Calculations on C19H38O7 (space group P1) with r2SCAN+rVV10 yield an atomic volume of 7.1 Å³ per atom.

With MACE-MPA-0 (machine-learned potential), we obtain for Fe8GaN4 (space group I4/m) an atomic volume of 9.6 Å³ per atom.

Calculations on orthorhombic KCu2TaS4 (space group Ama2) with r²SCAN yield an atomic volume of 23.7 Å³ per atom.

With r2SCAN+rVV10, we obtain for rhombohedral ordered Cs0.5Li0.5BBr4 (space group R-3) an atomic volume of 27.5 Å³ per atom.

With MS-B86bl, we obtain for trigonal ordered LiTaSe1.5S0.5 (space group P3m1) an atomic volume of 17.5 Å³ per atom.

With r²SCAN, we obtain for hexagonal Ce3Ni13B2 (space group P6/mmm) an atomic volume of 12.7 Å³ per atom.

With MACE-MPA-0 (machine-learned potential), we obtain for tetragonal Ba2TiCuN (space group P4/mmm) an atomic volume of 27.7 Å³ per atom.

With r2SCAN+rVV10, we obtain for tetragonal CaRhB (space group P4/nmm) an atomic volume of 19.4 Å³ per atom.

With r²SCAN, we obtain for Li2CdGeO4 (space group I-42m) an atomic volume of 11.4 Å³ per atom. Experimentally, Li2CdGeO4 (Pmn21) has a volume of 11.65 Å³/atom (diffraction).

With MACE-MPA-0 (machine-learned potential), we obtain for tetragonal IrCu2Al (space group I4/mmm) an atomic volume of 13.1 Å³ per atom.

Calculations on monoclinic As2O2S (space group Pc) with r2SCAN+rVV10 yield an atomic volume of 21.3 Å³ per atom.

With PET-OMat-S (machine-learned potential), we obtain for cubic boron arsenide (space group F-43m) an atomic volume of 14.0 Å³ per atom. When it is measured, the volume is 13.63 Å³/atom (diffraction).

Calculations on tetragonal ordered Cs1.5Rb0.5Te (space group P-4m2) ((001) biaxial strain, ε = -0.75%) with HSE06 yield an atomic volume of 57.6 Å³ per atom.

With LDA, we obtain for tetragonal BaAu4ZnIn (space group I-4m2) an atomic volume of 19.8 Å³ per atom.

With r²SCAN, we obtain for monoclinic MnCo3As4 (space group P2/m) an atomic volume of 14.6 Å³ per atom.

With LDA, we obtain for orthorhombic ordered Cd0.4Hg0.4Zn0.2Te (space group Imm2) an atomic volume of 31.2 Å³ per atom.